## alpha-Fe2O3 (space group R-3c)
HSE06+D3 results
elastic constant C33: 334 GPa
elastic constant C44: 92.7 GPa
elastic constant C66: 99.0 GPa
experiment: C33 299.2 GPa (single crystal, 298 K, ultrasonic), C44 85 GPa (hematite, single crystal), C66 93.5 GPa (hematite, single crystal)

## trigonal La3Al2CrO9 (space group P-3m1, no. 164)
r2SCAN+U results
mean Bader basin volume (La): 16.9 Å³
mean Bader basin volume (Al): 3.0 Å³
mean Bader basin volume (Cr): 7.0 Å³
mean Bader basin volume (O): 11.4 Å³

## hexagonal Ti4InC2Bi (space group P-6m2, no. 187)
r2SCAN meta-GGA results
nearest neighbours (Ti–C): 2.14 Å
nearest neighbours (Ti–Bi): 3.02 Å
nearest neighbours (Ti–In): 3.03 Å

## tetragonal Au4In3 (space group I4/mmm, no. 139)
r2SCAN meta-GGA results
remark: without LO-TO splitting
highest zone-center phonon frequency: 186 cm-1

## monoclinic CrSi (space group P21/c, no. 14), -1% uniaxial strain along [100]
r2SCAN meta-GGA results
computed band gap: 0.00 eV
experiment: unstrained CrSi (P213): band gap 0 eV (metallic, no gap)

## 2H-CuAlO2 (space group P63/mmc)
MACE-MPA-0 (machine-learned potential) results
lowest optical phonon at the zone centre (negative if imaginary): 74.26 cm⁻¹

## monoclinic CdZn3S3Se (space group Cm, no. 8)
r2SCAN meta-GGA results
computed smallest direct gap: 2.080 eV

## La5Ru2Pt2 (space group Cmce)
r2SCAN meta-GGA results
electrons per atom (filled shells, Pt 5d): 9.0
band centre from the Fermi level (filled shells, Pt 5d): -3.24 eV

## tetragonal Ba2Rh4BiSb3 (space group P-4m2, no. 115)
r2SCAN meta-GGA results
interband ε2 (3 eV): 5.7
interband ε2 (5 eV): 8.8

## stannite-type Cu2ZnSnSe4
HISS results
computed smallest direct gap: 1.206 eV
experiment: Cu2ZnSnSe4 (I-4): band gap 1.0 eV (direct)

## alpha-V2O5 (space group Pmmn, no. 59), ion: O, by: vacancy, directions: 1
a search for hops corrected in HSE06 (with a learned potential, which alone relaxed some or all structures) results
remark: here with no correction for the supercell's size
migration barrier for O by vacancies along the easiest path, by HSE06: 1.54 eV

## rhombohedral KAuF6 (space group R-3m, no. 166), free carriers (electrons)
HSE06 + SOC results
highest power factor over relaxation time (300 K): 33 ×10¹⁰ W/(m K² s)
highest power factor over relaxation time (600 K): 42 ×10¹⁰ W/(m K² s)
highest power factor over relaxation time (900 K): 40 ×10¹⁰ W/(m K² s)